When TiB2 (P6/mmm) is measured, the Sommerfeld coefficient is 1.401 mJ/(mol K²). Within PBEsol with the coupling to phonons, hexagonal titanium diboride is found to have a Sommerfeld constant γ of 1.14 mJ/(mol K²).
Measurements on SrPt3P (P4/nmm) find a Sommerfeld coefficient of 12.7 mJ/(mol K²) (polycrystal, specific heat). SrPt$_{3}$P in #107 was studied in PBEsol with the coupling to phonons, where its Sommerfeld constant γ equals 17.30 mJ/(mol K²).
In the lab, ScAu2Al (Fm-3m) shows a Sommerfeld coefficient of 10 mJ/(mol K²) (roughly, below about 0.9 K, from the heat capacity, on a polycrystal). Within PBEsol with the coupling to phonons, ScAu2Al in Fm-3m is found to have a Sommerfeld constant γ of 10.46 mJ/(mol K²).
As measured, USi3 (Pm-3m) has a Sommerfeld coefficient of 14 mJ/(mol K²). uranium trisilicide (USi$_{3}$) in #221 was studied in PBEsol with the coupling to phonons, where its Sommerfeld constant γ equals 8.17 mJ/(mol K²).
Experiment gives LaTe3 (Cmcm) a Sommerfeld coefficient of 1.1 mJ/(mol K²) (with the Fermi surface partly gapped by charge-density waves, from 1.9 to 3.7 K, from the heat capacity, on a single crystal). lanthanum tritelluride (LaTe$_{3}$) in #63 was studied in PBEsol with the coupling to phonons, where its Sommerfeld constant γ equals 3.19 mJ/(mol K²).
Measurements on LaAl2 (Fd-3m) find a Sommerfeld coefficient of 11.01 mJ/(mol K²) (cubic Laves, specific heat). Within PBEsol with the coupling to phonons, cubic Laves phase LaAl2 in Fd-3m is found to have a Sommerfeld constant γ of 7.64 mJ/(mol K²).
Measurements on Nb0.5Ta0.5 (alloy, Im-3m) find a Sommerfeld coefficient of 6.53 mJ/(mol K²). Within PBEsol with the coupling to phonons, TaNb in #65 is found to have a Sommerfeld constant γ of 13.30 mJ/(mol K²).
Experimentally, SrAlSi (phase not stated) has a Sommerfeld coefficient of 5.4 mJ/(mol K²). SrAlSi in #194 was studied in PBEsol with the coupling to phonons, where its Sommerfeld constant γ equals 4.98 mJ/(mol K²).